crystal; space group; system; theory; electronic specific heat coefficient Cel/T [mJ/(mol K²)]; experimental value
D019 Ni3In; -; at a pressure of 8 GPa; PBEsol+DMFT; 25.244; Ni3In (P63/mmc): Sommerfeld coefficient 51.6 mJ/(mol K²) (with the phonons' share taken from Ni₃Sn, at a low temperature, from the heat capacity, on a sintered polycrystal)
TiRuCoAl; Pmmm, no. 47; -; PBEsol+DMFT; 2.032; -
Ti3TaC3; Cmcm; -; PBEsol+DMFT; 6.944; -
rutile MoO2; P42/mnm, no. 136; (110) face, 6.9 Å thick; PBEsol+DMFT; 5.031; -
Fe3CoMn2; C2/m, no. 12; ε_biax = +1.6% in the (001) plane; PBEsol+DMFT; 55.116; -
TaRh; P4/mmm, no. 123; -; PBEsol+DMFT; 3.526; -
AgCo4; I4/m; -; PBEsol+DMFT; 109.80; -
Co2AlSi2; P-3m1; -1% biaxial strain in the (0001) plane; PBEsol+DMFT; 3.785; -
IrRh2S8; P-1, no. 2; -; PBEsol+DMFT; 14.86; -
Y2Rh; R-3m; on the lattice of La2Rh; PBEsol+DMFT; 6.837; -
Hf3RuZn2; P4/mmm, no. 123; -; PBEsol+DMFT; 4.458; -
Zr3Nb3Au2; R32, no. 155; -; PBEsol+DMFT; 7.848; -
V2Al3; P4/m, no. 83; -; PBEsol+DMFT; 13.515; -
Ir4Fe; C2/m, no. 12; at a pressure of 8 GPa; PBEsol+DMFT; 26.050; -
MoFePtNi; -; thin film exposing the (100) face, ca. 7 Å thick, outermost iron exchanged for ruthenium; PBEsol+DMFT; 23.020; -
Ni4Au; C2/m, no. 12; -; PBEsol+DMFT; 133.85; -
Co4Ni4AsP3; I4mm; at 5 GPa; PBEsol+DMFT; 9.14; -
HfTi2V2N5; I4/mmm, no. 139; (110) face, 4.2 Å thick; PBEsol+DMFT; 23.67; -
HfNiPtPd; Pmmm; on the lattice of HfRhPtPd; PBEsol+DMFT; 2.176; -
Fe3Ir5; P2/m, no. 10; -; PBEsol+DMFT; 53.960; -
NbCo2; P63/mmc, no. 194; ε_biax = -4.5% in the (10-10) plane; PBEsol+DMFT; 18.255; unstrained NbCo2 (MgCu2 type, Fd-3m): Sommerfeld coefficient 18.9 mJ/(mol K²)
Co2CuIn4; C2/m, no. 12; same cell size and shape as Co2CuAl4; PBEsol+DMFT; 19.635; -
epsilon-NbN; P63/mmc, no. 194; at a pressure of 3 GPa; PBEsol+DMFT; 3.498; NbN (phase not stated) at ambient pressure: Sommerfeld coefficient 2.6 mJ/(mol K²) (low-temperature specific heat)
VTe2; R3m, no. 160; at a pressure of 1.5 GPa; PBEsol+DMFT; 16.905; -